BaAgCrTe3 (space group P21/m), spins ferromagnetic | DFT (PBEsol) | mean atomic volume: 27.5 A^3/atom
RbTl2CeI8 (space group P-1) | r2SCAN+rVV10 | mean atomic volume: 41.5 A^3/atom
NaBiTi2O6 (space group P4mm) | r2SCAN meta-GGA | mean atomic volume: 12.6 A^3/atom
Ag4Al3 (space group P-1) | r2SCAN meta-GGA | mean atomic volume: 16.4 A^3/atom
SiSn (space group Pmm2) | PET-MAD-S 1.6 (machine-learned potential) | mean atomic volume: 27.2 A^3/atom
La2GeCl2 (space group R-3m), +2.4% biaxial strain in the (0001) plane | rev-vdW-DF2 | mean atomic volume: 31.0 A^3/atom
Cu7In (space group Fm-3m) | DFT-LDA | mean atomic volume: 12.1 A^3/atom
IrPdZnAl (space group P4mm) | r2SCAN meta-GGA | mean atomic volume: 13.7 A^3/atom
Sr2MgPd4Sb3 (space group P-4m2), +2.4% biaxial strain in the (100) plane | PET-MAD-S 1.6 (machine-learned potential) | mean atomic volume: 23.3 A^3/atom
NbMnIrGa (space group F-43m) | r2SCAN meta-GGA | mean atomic volume: 15.0 A^3/atom
rock-salt calcium telluride (space group Fm-3m), no spin | r2SCAN meta-GGA | mean atomic volume: 32.5 A^3/atom [measured: CaTe (Fm-3m): volume 31.93 Å³/atom (diffraction)]
Mg4Bi6O13 (space group Amm2) | DFT (PBEsol) | mean atomic volume: 15.3 A^3/atom